We ran r2SCAN+U on MoVLiO<sub>4</sub>Cl [#11] and found that its electric field gradient (EFG) V<sub>zz</sub> at lithium nuclei is 0.134 ×10²¹ V/m², its asymmetry parameter of the electric field gradient at Li is 0.71, its Li quadrupolar coupling magnitude is 0.130 MHz, its highest ν<sub>NQR</sub>(Li) is 0.070 MHz, its electric field gradient (EFG) V<sub>zz</sub> at vanadium nuclei is 5.67 ×10²¹ V/m² and its asymmetry parameter of the electric field gradient at V is 0.04.
When the (11-21) facet of GaNiHf [#189] is calculated with the study of adsorption in HSE06+D4 (starting from r2SCAN's structures) (remark: on one of two sides that nearly tie), the adsorption energy ΔE_O calculated with HSE06+D4 is -2.52 eV, the adsorption energy ΔE_N calculated with HSE06+D4 is -2.01 eV and the HSE06+D4 adsorption energy difference (N minus O) is 0.52 eV.
When the Ge/Si<sub>1−x</sub>Ge<sub>x</sub> (x = 0.375) interface on Si(001) is calculated with HSE06+SOC, the CBO (second layer relative to the first layer) is -0.268 eV, the VBO (first layer relative to the second layer) is 0.670 eV, the calculated bandgap of the first layer is 0.455 eV and the calculated bandgap of the second layer is 0.856 eV.
When Fe9Si [I41/a] is calculated with r2SCAN, the average volume per atom is 12 Å³/atom.
When AuPd<sub>2</sub>Sr [#166] is calculated with r2SCAN, the elastic stiffness C11 is 151 GPa, the elastic stiffness C12 is 75.4 GPa, the elastic stiffness C13 is 69.5 GPa, the elastic stiffness C33 is 178 GPa, the elastic stiffness C44 is 33.5 GPa and the elastic stiffness C14 is 8.2 GPa.
We ran r2SCAN+rVV10 and r2SCAN on SnN<sub>2</sub>Se<sub>2</sub> [#12] and found that its average longitudinal optical (LO) phonon energy is 24 meV.
When α-Mg3Bi2 [P-3m1] is calculated with r2SCAN+SOC (remark: The undoped crystal's own electrons and holes change the coefficient by 10 μV/K or more up to 10²⁰ per cm³ at 300 K, up to 10²⁰ at 600 K and up to 10²⁰ at 900 K, and the second set's often at heavier doping and lower temperature too. Those values, of which some even have their sign reversed, hang on the overlap, and on giving electrons and holes the same relaxation time. r2SCAN can close a real gap. HSE06 gives these bands no gap), the undoped Seebeck coefficient at 300 K in the density-of-states scattering model is -45 μV/K, the undoped Seebeck coefficient at 600 K in the density-of-states scattering model is -55 μV/K and the undoped Seebeck coefficient at 900 K in the density-of-states scattering model is -52 μV/K.
When Pd substituting for Cu in AgCu2PS4 [Pmn21] (25% Pd) is calculated with M06-SX, the calculated E<sub>LUMO</sub> − E<sub>HOMO</sub> is 1.449 eV, the total spin moment m<sub>s</sub> of the cell is 0.999 Bohr magnetons and the largest local magnetic moment (spin contribution) is 0.607 Bohr magnetons.
When CoGeOS [#11] is calculated with r2SCAN+rVV10, the conduction-band effective mass is 1.90 m₀.
We ran PET-OMAD-S (machine-learned potential) on Sn<sub>2</sub>ZnBeAs<sub>4</sub> [#121] and found that its C44 is 43.17 GPa, its ν<sub>H</sub> is 0.272, its longitudinal wave speed c<sub>L</sub> in a polycrystal is 4.391 km s⁻¹, its v<sub>t</sub> (polycrystal) is 2.457 km s⁻¹ and its Debye temperature from elastic wave velocities is 284.4 K.
We ran PBEsol on Sc on the Al site (ScAl) in chalcopyrite silver aluminium diselenide (1 in every 10 substituted) and found that its substitutional energy is -1.4 eV.
We ran r2SCAN on MnSr<sub>2</sub>N<sub>3</sub> [#2] (temperature: 600 K) and found that its wavenumber below which vibrational modes carry 50% of the heat current is 58 cm-1 and its wavenumber below which vibrational modes carry 90% of the heat current is 180 cm-1.
As measured, Mn2Mo3O8 (P63mc) has a volume of 11.50 Å³/atom (diffraction). We ran PBE on Mn2Mo3O8 [P63mc] and found that its average volume per atom is 12 Å³/atom.
We ran r2SCAN on Mn2RuSi [F-43m] and found that its average volume per atom is 13 Å³/atom.
When Mg2SnBi [P4/mmm] is calculated with r2SCAN+rVV10, the G-modulus is 8.4 GPa, the Young's modulus (Y) is 23.8 GPa, the Poisson ratio is 0.42, the ρ is 6.31 g/cc, the bulk modulus B is 50.2 GPa and the elastic anisotropy index Aᵁ is 4.9.
Measurements on Er2Ti2O7 (Fd-3m) find a bulk modulus of 220 GPa (cubic pyrochlore, powder, high-pressure XRD equation of state). When Er<sub>2</sub>Ti<sub>2</sub>O<sub>7</sub> (erbium dititanate) [#227] is calculated with r2SCAN, the bulk modulus B is 211 GPa.
When PuPbBa<sub>2</sub>O<sub>6</sub> [#225] is calculated with r2SCAN+U, the 5p-projected electron count per Ba site in the occupied bands is 5.9, the occupied Ba 5p band center relative to the valence band maximum is -12.36 eV, the 6s-projected electron count per Pb site in the occupied bands is 0.9, the occupied Pb 6s band center relative to the valence band maximum is -7.79 eV, the 6p-projected electron count per Pb site in the occupied bands is 0.9 and the occupied Pb 6p band center relative to the valence band maximum is -4.37 eV.
When ZrNb2N2 [R-3m] is calculated with r2SCAN, the net magnetization is 0.0 μ_B/atom.
We ran r2SCAN+U on Mn<sub>2</sub>SrO<sub>4</sub> [#59] and found that its calculated electronic band gap is 2.1 eV.
We ran r2SCAN+rVV10 on R-3m AgInO2(01-12) on Fm-3m NaI(100) and found that its ideal work of separation is 0.48 J/m², its minimum interfacial distance is 2.40 Å and its interface dipole Δ is 0.26 eV.
When PbCs<sub>2</sub>GeCl<sub>6</sub> [#225] is calculated with r2SCAN+rVV10, the distance between the nearest germanium and chlorine atoms is 2.61 Å, the distance between the nearest lead and chlorine atoms is 2.82 Å and the distance between the nearest cesium and chlorine atoms is 3.84 Å.
When a two-dimensional crystal of GaNi<sub>3</sub>Te<sub>2</sub> (bilayer, one layer rotated by 180°, Te directly above Te) is calculated with HISS, the electronic DOS in a window of about ±0.2 eV centered on the Fermi energy is 0.374 states/eV per atom.
We ran MACE-MPA-0 (machine-learned potential) on Au substituting for Si in Ir2Si [Pnma] (1 in 8) and found that its substitutional energy is 3.7 eV.
When CeBiOS2 [P4/nmm] is calculated with HSE06, the size of the largest magnetic moment inside any cerium atomic sphere is 0.88 Bohr magnetons.
We ran EAM (force field) on Au<sub>7</sub>PdCu [#162] and found that its average volume per atom is 16 Å³/atom.
We ran r2SCAN on WPtSrO<sub>6</sub> [#149] and found that its distance between the nearest tungsten and oxygen atoms is 1.93 Å, its distance between the nearest platinum and oxygen atoms is 2.02 Å and its distance between the nearest strontium and oxygen atoms is 2.53 Å.
We ran r2SCAN on CrPd5Au2 [I4/mmm] and found that its mean Bader atomic volume of chromium is 11.0 Å³, its mean Bader atomic volume of palladium is 15.5 Å³ and its mean Bader atomic volume of gold is 17.8 Å³.
We ran r2SCAN+rVV10 on In2AsP [P-4m2] and found that its E<sub>form</sub> is -0.4 eV/atom.
We ran r2SCAN+U on BaMnCrO6 [Pmc21] and found that its net magnetization is 0.0 μ_B/atom.
When FeMgP [#129] is calculated with r2SCAN, the ħω_p is 0.54 eV, the rms Fermi velocity ⟨v_F²⟩^(1/2) is 2.74 ×10⁵ m/s, the bulk resistivity × electron mean free path is 523 ×10⁻¹⁶ Ω m², the minimum unscreened plasma frequency is 0.01 eV, the maximum plasma frequency is 0.66 eV and the ρλ product along the best axis is 349 ×10⁻¹⁶ Ω m².
We ran r2SCAN on MnMg<sub>14</sub>Y [#38] and found that its mean Bader atomic volume of yttrium is 22.1 Å³, its mean Bader atomic volume of magnesium is 20.3 Å³ and its mean Bader atomic volume of manganese is 51.6 Å³.
When Sn<sub>2</sub>CoSc<sub>8</sub> [#71] is calculated with r2SCAN, the 3d-projected electron count per Sc site in the occupied bands is 1.9, the centroid of the occupied Sc 3d PDOS (E<sub>F</sub> = 0) is -1.45 eV, the 3d-projected electron count per Co site in the occupied bands is 7.9, the centroid of the occupied Co 3d PDOS (E<sub>F</sub> = 0) is -2.27 eV, the 5s-projected electron count per Sn site in the occupied bands is 1.4 and the centroid of the occupied Sn 5s PDOS (E<sub>F</sub> = 0) is -8.10 eV.